First-principles data

Task: estimate the r2SCAN result for LiSrAs (P63/mmc).
Answer: formation energy -1.22 eV per atom

Q: What does r²SCAN+rVV10 give for Sr2AuAl (R3m)?
A: The shear modulus is 10.4 GPa, the Young's modulus is 27.2 GPa, the Poisson ratio is 0.31, the density is 4.72 g/cm³, the hydrostatic bulk modulus is 20.9 GPa and the universal anisotropy index is 2.1.

Task: estimate the r2SCAN result for the (011) surface of Th3B2C3 (P2/m).
Answer: work function 2.84 eV

Task: estimate the HSE06 result for Sr2Bi2CuTi3O12 (C2).
Answer: theoretical least direct gap 3.51 eV

Q: What does r2SCAN give for Nb6PdSn (Cmmm)?
A: The reflectance (450 nm) is 56 %, the reflectance (550 nm) is 61 %, the reflectance (633 nm) is 62 % and the reflectance (650 nm) is 62 %.

Task: estimate the r2SCAN result for ZnTiSb2O6 (Pm).
Answer: hole mass (along b) 1.3 m_e, hole mass (at 16° from c) 4.0 m_e and hole mass (at 16° from the normal to the bc plane) 8.9 m_e

Q: What does HSE06 give for Cu substituting for Ni in Ni3N (P6322) (1 in 18) (remark: doubtful: it includes the strain energy of another functional's geometry)?
A: The substitution energy is 0.29 eV.

Task: estimate the r2SCAN result for TiV2Sb (P42/mmc).
Answer: sizes of spin moments (with spin-orbit coupling, V) 1.34 μB

Q: What does PBEsol give for Ag3ZrF7 (Cm)?
A: The bulk modulus is 39 GPa.

Task: estimate the r²SCAN+rVV10 result for Mg2Al2Se5 (P-3m1).
Answer: highest phonon frequency 480 cm-1, mean phonon frequency 196 cm-1, Debye temperature of the mean phonon frequency 376 K, widest phonon gap 50 cm-1, zero point energy 36.5 meV/atom and isochoric specific heat at 298 K 0.413 J/(g K)

Task: estimate the r2SCAN result for Ba2LaTaO6 (P21/c).
Answer: gap slope with pressure 12.4 meV/GPa, theoretical gap slope with log volume -1.63 eV, theoretical least direct gap slope with log volume -3.13 eV and hydrostatic bulk modulus 131 GPa

Q: What does r²SCAN+rVV10 give for Ba3Pd2Bi7 (Cmmm)?
A: The mean Bader basin volume (Ba) is 28.4 Å³, the mean Bader basin volume (Pd) is 23.6 Å³ and the mean Bader basin volume (Bi) is 35.2 Å³.

Q: What does PET-MAD-S 1.6+D3(BJ) (machine-learned potential) give for C4H15B11Br6Pb (P-1)?
A: The formation energy is -0.29 eV per atom.

Task: estimate the r2SCAN result for Y3Ni2Ga4 (C2/m).
Answer: elastic constant (C11) 162 GPa, elastic constant (C12) 68.1 GPa, elastic constant (C13) 45.3 GPa, elastic constant (C22) 165 GPa, elastic constant (C23) 68.5 GPa and elastic constant (C33) 139 GPa

In the lab, W2C (P-31m) shows a Young's modulus of 444 GPa (polycrystal, extrapolated to zero porosity from the density dependence) and a Poisson's ratio of 0.286 (polycrystal). In the lab, W2C (close-packed hexagonal, P63/mmc) shows a density of 17.2 g/cm³.
Task: estimate the r2SCAN result for W2C (P-31m).
Answer: shear modulus 173 GPa, Young's modulus 446 GPa, Poisson ratio 0.29, density 16.9 g/cm³, hydrostatic bulk modulus 354 GPa and universal anisotropy index 0.20

Q: What does PBEsol give for Pd6PTe2 (I4mm)?
A: The density of states within about 0.2 eV of the Fermi level is 0.649 states/eV per atom.